Simulation summary

HSE06 run on In₄GaAlP₂As₄ in P1 finished: theoretical energy band gap = 1.17 eV
r2SCAN+SOC run on TiFeGa in I4mm, cell parameters taken from VFeGa finished: theoretical energy band gap = 0.00 eV
HSE06 run on Ga2Te5 in I4/m, -1.2% biaxial strain in the (001) plane finished: theoretical energy band gap = 1.56 eV; vs lab value: Ga2Te5 (I4/m): smallest direct gap = 1.36 eV (film, optical absorption corrected for scattering)
HSE06 run on Ni₃AgN in Pm3̄m, (001) in-plane biaxial strain of +3%, no out-of-plane cell relaxation finished: theoretical energy band gap = 0.00 eV